DFT results

r2SCAN+U shifted to the HSE06 gap run on NpV2O6 [C2/m] finished: refractive index at long wavelengths = 2.45, electronic permittivity = 6.00, refractive index at 589 nm = 2.69, birefringence at long wavelengths = 0.347, birefringence at 589 nm = 0.533, onset of direct absorption at 1 per μm = 2.51 eV
r²SCAN run on Sc6P2Se3S [C2/m] finished: shear modulus = 62.5 GPa, Young's modulus = 154 GPa, Poisson ratio = 0.23, density = 4.28 g/cm³, hydrostatic bulk modulus = 93.8 GPa, universal anisotropy index = 0.48
r²SCAN run on Cs3CrH6 [Fm-3m] finished: mean spins with what they induce (Cr) = 3 μB
r²SCAN run on ordered CdS0.75Se0.25 [Cm] finished: mean electronic relative permittivity = 5.646, long-wavelength refractive index (mean over directions) = 2.376; vs observed: CdS0.75Se0.25 (alloy, P63mc): refractive index 2.32 (film, transmission)
r²SCAN run on KCuZrSe3 [Cmcm] finished: energy above hull = 0.0 meV/atom, cohesive energy = 4.33 eV/atom, density = 4.90 g/cm³
r2SCAN+rVV10 run on K3USn2Se6 [C2/m] finished: largest spin moment within a sphere = 1.41 μB
r2SCAN+rVV10 run on orthorhombic YAlO3 (100)/monoclinic ScTaO4 (110) finished: work of separation = 2.20 J/m², shortest distance across = 1.86 Å, interface dipole = -0.223 eV
HSEsol run on Cs2SrMnI4Br2 [I4/mmm] finished: volume = 41.0 Å³/atom
r²SCAN run on La4Sn2Si [C2/m] finished: volume = 32.3 Å³/atom
r²SCAN run on Zr2Cu2Ga [P4/mbm] finished: mean Bader charge (Zr) = 1.46 e, mean Bader charge (Cu) = -1.14 e, mean Bader charge (Ga) = -0.64 e
r2SCAN+rVV10 run on C17H13AgClN3O4S [P-1] finished: shear modulus = 9.3 GPa, Young's modulus = 24.7 GPa, Poisson ratio = 0.32, density = 2.06 g/cm³, hydrostatic bulk modulus = 17.6 GPa, universal anisotropy index = 9.3
r²SCAN run on Na2ThF6 [P321] finished: formation energy = -3.84 eV/atom
r2SCAN+U run on BaFeF6 [I4/mmm] finished: energy above hull = 95 meV/atom, density = 2.95 g/cm³
r²SCAN run on V-phase Nb4Ni4Si7 finished: absorption of a small sphere in water (400 to 700 nm) = 14 μm²/μm³, absorption of a small sphere in water (700 to 1350 nm) = 4.9 μm²/μm³
r²SCAN run on beta-sodium gallate, temperature: 300 K finished: lattice thermal conductivity = 9.4 W/(m K), isotopically pure lattice thermal conductivity = 9.5 W/(m K), lattice thermal conductivity in 100 nm grains = 6.0 W/(m K), lattice thermal diffusivity = 3.8 mm²/s, isochoric heat capacity = 2.48 MJ/(m³ K), heat capacity weighted anharmonic linewidth percent of frequency = 1.8
PBEsol run on Fe4Co3PdB4 [Amm2] finished: formation energy = -0.27 eV/atom